We ran r2SCAN+rVV10 on amorphous As25In5Se70 (remark: a learned potential made the glass) and found that its density is 4.535 g/cm³, its Young's modulus is 16.916 GPa, its mean coordination is 2.410, its mean bond length is 2.452 Å and its formation energy is -0.064 eV/atom.
When orthorhombic Cu7Sn (space group Pmmn) (no spin) is calculated with DFT-r2SCAN, the density is 8.93 g/cm³, the cohesive energy is 3.79 eV/atom and the states at Fermi level is 0.309 per eV per atom.
We ran DFT-HSE06 on cubic ordered ZrAuAl0.25Ga0.75 (space group P-43m) (+1% uniaxial strain along [001]) and found that its density is 9.363 g/cm³, its mean distance to the nearest neighbour is 2.708 Å, its shortest distance from Zr to its first shell of neighbours is 2.708 Å, its longest distance from Zr to its first shell of neighbours is 2.733 Å and its mean transverse strain is -0.340 %.
When rhombohedral AlO(OH) (space group R3m) is calculated with DFT-PBEsol, the density is 3.19 g/cm³ and the energy above competing phases is 9 meV/atom. In experiments on AlO(OH) (diaspore, Pnma), the density is 3.4 g/cm³.
When trigonal BaCa2CuSi2O8 (space group P-3m1) is calculated with DFT-r2SCAN, the density is 4.436 g/cm³, the mean distance to the nearest neighbour is 1.824 Å, the lattice constant a is 5.445 Å, the lattice constant c is 6.784 Å and the mean distance from the Cu site to its 6 nearest neighbours is 2.053 Å.
We ran DFT-r2SCAN on orthorhombic ordered MoS1.5Se0.5 (space group Imm2) and found that its density is 5.326 g/cm³, its mean distance to the nearest neighbour is 2.427 Å, its lattice constant a is 6.757 Å, its lattice constant b is 6.937 Å, its lattice constant c is 9.766 Å and its mean distance from the Mo site to its 6 nearest neighbours is 2.472 Å.
We ran DFT-r2SCAN on trigonal TiTa2WReB4C3 (space group P3m1) and found that its density is 12.28 g/cm³, its cohesive energy is 7.54 eV/atom and its states at Fermi level is 0.245 per eV per atom.
When monoclinic ScAlTa2O8 (space group P2) is calculated with DFT-PBEsol, the density is 7.178 g/cm³, the mean distance to the nearest neighbour is 1.929 Å, the lattice constant a is 4.655 Å, the lattice constant b is 5.586 Å, the lattice constant c is 4.998 Å and the β of the conventional cell is 90.06 °.
When tetragonal PoGa2S4 (space group I4/m) is calculated with DFT-r2SCAN, the density is 4.545 g/cm³, the mean distance to the nearest neighbour is 2.365 Å, the lattice constant a is 7.523 Å, the lattice constant c is 6.155 Å and the mean distance from the S site to its 2 nearest neighbours is 2.298 Å.
When Sn3Bi6SbAs2 (space group C2/m) is calculated with DFT-r2SCAN, the density is 8.678 g/cm³, the mean distance to the nearest neighbour is 3.059 Å, the lattice constant a is 7.692 Å, the lattice constant b is 13.14 Å, the lattice constant c is 7.539 Å and the β of the conventional cell is 109.1 °.
When amorphous Hf66Ta21Si13 oxide is calculated with r2SCAN+rVV10 (remark: a learned potential made the glass), the density is 7.98 g/cm³.
We ran r2SCAN+rVV10 on Sc3Hf2Sb3 (space group Pnma) and found that its density is 7.97 g/cm³, its energy above competing phases is 33 meV/atom, its cohesive energy is 5.14 eV/atom and its states at Fermi level is 0.45 per eV per atom.
When tetragonal Zr2W7Cu3 (space group P4/mmm) is calculated with DFT-r2SCAN, the density is 14.40 g/cm³, the energy above competing phases is 106 meV/atom, the cohesive energy is 6.56 eV/atom and the states at Fermi level is 0.51 per eV per atom.
We ran DFT-r2SCAN on tetragonal YNi2Ga2 (space group P4/nmm) and found that its density is 7.18 g/cm³.
When Ag2ZnGeTe4 (space group I-4) is calculated with DFT-r2SCAN, the density is 5.88 g/cm³, the energy above competing phases is -11 meV/atom and the cohesive energy is 2.74 eV/atom.
We ran DFT-r2SCAN on A15 Mo3Sn (+0.8% biaxial strain in the (110) plane) and found that its density is 10.12 g/cm³, its mean distance to the nearest neighbour is 2.624 Å, its shortest distance from Sn to its first shell of neighbours is 2.838 Å, its longest distance from Sn to its first shell of neighbours is 2.865 Å and its strain normal to the (110) plane is -0.656 %.
We ran r2SCAN+rVV10 on amorphous Hf59Nb23Al18 oxide (remark: a learned potential made the glass) and found that its density is 7.49 g/cm³.
When tetragonal NaBr (space group P42/mnm) is calculated with DFT-r2SCAN, the density is 2.356 g/cm³, the mean distance to the nearest neighbour is 2.816 Å and the mean distance from Br to its 4 nearest neighbours is 2.834 Å. When NaBr (Fm-3m) is measured, the density is 3.2 g/cm³ (single crystal, 293 K).
We ran r2SCAN+rVV10 on La3Pd4Zn4 (space group Immm) and found that its density is 8.27 g/cm³, its energy above competing phases is -7 meV/atom, its cohesive energy is 4.09 eV/atom and its states at Fermi level is 0.49 per eV per atom.
We ran DFT-r2SCAN on tetragonal CsN3 and found that its density is 3.32 g/cm³, its energy above competing phases is -14 meV/atom and its cohesive energy is 3.95 eV/atom. Experimentally, it has a density of 3.5 g/cm³ (approximate).
When monoclinic In2MoO5 (space group C2/c) is calculated with DFT-r2SCAN, the density is 6.65 g/cm³, the energy above competing phases is 124 meV/atom and the cohesive energy is 4.90 eV/atom.
When Ge0.55Ta0.45Ox glass is calculated with r2SCAN+rVV10 (remark: a learned potential made the glass), the density is 5.79 g/cm³.
We ran DFT-r2SCAN on tetragonal Li3Nd2BiTe2O12 (space group I41/acd) and found that its density is 6.43 g/cm³ and its energy above competing phases is -2 meV/atom.
When wurtzite ZnS is calculated with DFT-r2SCAN, the density is 4.13 g/cm³, the energy above competing phases is -597 meV/atom and the cohesive energy is 3.19 eV/atom. As measured, it has a density of 4.09 g/cm³ (wurtzite 2H, X-ray density). As measured, ZnS (phase not stated) has a cohesive energy of 145.8 kcal/mol.
We ran r2SCAN+rVV10 on orthorhombic Li11Sr3 (space group Immm) and found that its density is 1.38 g/cm³, its energy above competing phases is 21 meV/atom, its cohesive energy is 1.67 eV/atom and its states at Fermi level is 0.60 per eV per atom.
When tetragonal Sr2GdRuO6 (space group I4/m) is calculated with DFT-r2SCAN, the density is 6.31 g/cm³.
We ran DFT-r2SCAN on cubic LiIrGa2 (space group Fm-3m) and found that its density is 10.27 g/cm³, its cohesive energy is 4.13 eV/atom and its states at Fermi level is 0.356 per eV per atom.
We ran DFT-PBEsol on double perovskite Ba2MnWO6 (remark: not the ground state) and found that its density is 7.497 g/cm³, its mean distance to the nearest neighbour is 2.144 Å, its lattice constant a is 8.143 Å and its mean distance from the Mn site to its 6 nearest neighbours is 2.137 Å. As measured, it has a = 8.203 Å (X-ray powder diffraction).
When Ta0.4Ge0.32W0.28Ox glass is calculated with r2SCAN+rVV10 (remark: a learned potential made the glass), the density is 5.696 g/cm³, the Young's modulus is 57.849 GPa, the mean coordination of the cations is 4.988, the mean bond length is 1.873 Å and the formation energy is -2.382 eV/atom.
When BaFeSn (space group P4/nmm) is calculated with DFT-r2SCAN, the density is 5.83 g/cm³, the energy above competing phases is 331 meV/atom, the cohesive energy is 3.55 eV/atom and the states at Fermi level is 0.17 per eV per atom.
When SiAlOx glass (Si:Al = 79:21) is calculated with a learned potential, the density is 2.275 g/cm³, the number density is 68.197 atoms/nm³ and the mean coordination of the cations is 4.023.
We ran DFT-r2SCAN on Co–Si–B glass (61 at.% Co, 8 at.% Si and 31 at.% B) (remark: a learned potential made the glass) and found that its density is 7.583 g/cm³, its mean coordination is 11.51, its mean bond length is 2.328 Å and its formation energy is -0.069 eV/atom.